1. monoclinic FrAuSiS3 in C2/m, no. 12: r2SCAN + spin-orbit coupling r2SCAN gap with SOC 2.27 eV
2. Rb2K3AgP2 in P63/mmc: r2SCAN + spin-orbit coupling r2SCAN gap with SOC 0.72 eV
3. C15H15NO in P21: r2SCAN + spin-orbit coupling r2SCAN gap with SOC 4.52 eV
4. rhombohedral Na3Tl3CaCl8 in R-3m, no. 166: r2SCAN + spin-orbit coupling r2SCAN gap with SOC 3.14 eV
5. β-Zn3(BO3)(PO4): r2SCAN + spin-orbit coupling r2SCAN gap with SOC 3.82 eV
6. orthorhombic FrPdH in Cmcm, no. 63: r2SCAN + spin-orbit coupling r2SCAN gap with SOC 1.18 eV
7. monoclinic TiP2O7 in P2_1/c, no. 14: r2SCAN + spin-orbit coupling r2SCAN gap with SOC 3.33 eV
8. tetragonal Li2BaZrF8 in I-4, no. 82: r2SCAN + spin-orbit coupling r2SCAN gap with SOC 6.77 eV
9. Na2BeBr4 in Pnma: r2SCAN + spin-orbit coupling r2SCAN gap with SOC 5.34 eV
10. monoclinic ordered SiTe0.5Se1.5 in Cm, no. 8: r2SCAN + spin-orbit coupling r2SCAN gap with SOC 1.52 eV
11. trigonal K2TeF6 in P31c, no. 159: r2SCAN + spin-orbit coupling r2SCAN gap with SOC 4.94 eV
12. orthorhombic ordered Zr0.5Ti0.5O2 in P2_12_12, no. 18: r2SCAN + spin-orbit coupling r2SCAN gap with SOC 3.15 eV; vs measured: Zr0.5Ti0.5O2 (alloy, Pbcn): band gap 3.65 eV (diffuse reflectance at room temperature)
13. Na7O2I3 in I4/mmm: r2SCAN + spin-orbit coupling r2SCAN gap with SOC 2.88 eV
14. orthorhombic Cs3ReO5 in Cmcm, no. 63: r2SCAN + spin-orbit coupling r2SCAN gap with SOC 3.03 eV
15. monoclinic Ba(IO3)2·H2O in C2/c, no. 15: r2SCAN + spin-orbit coupling r2SCAN gap with SOC 4.20 eV
16. monoclinic Bi3InSn2Se8 in C2/m, no. 12: r2SCAN + spin-orbit coupling r2SCAN gap with SOC 0.00 eV
17. Cs4AuCl3 in Cmmm: r2SCAN + spin-orbit coupling r2SCAN gap with SOC 3.68 eV
18. monoclinic ScVO4 in P2_1/c, no. 14: r2SCAN + spin-orbit coupling r2SCAN gap with SOC 1.30 eV; vs measured: ScVO4 (I41/amd): optical gap 3.49 eV (77 K, lowest band of the luminescence excitation spectrum)
19. K2PtCl6-type Rb2TeCl6: r2SCAN + spin-orbit coupling r2SCAN gap with SOC 2.56 eV; vs measured: optical gap 2.38 eV (300 K, diffuse reflectance)
20. tetragonal K2BeGeSe4 in I-4, no. 82: r2SCAN + spin-orbit coupling r2SCAN gap with SOC 2.28 eV
21. tetragonal ordered Mg0.4Cd0.2Zn0.4S in I-4m2, no. 119: r2SCAN + spin-orbit coupling r2SCAN gap with SOC 2.79 eV
22. monoclinic C13SbN2H11Br2 in Cm, no. 8: r2SCAN + spin-orbit coupling r2SCAN gap with SOC 2.17 eV
23. cubic Zn4P6N12Te in I-43m, no. 217: r2SCAN + spin-orbit coupling r2SCAN gap with SOC 4.87 eV
24. monoclinic Ti(SO4)2 in C2/m, no. 12: r2SCAN + spin-orbit coupling r2SCAN gap with SOC 2.53 eV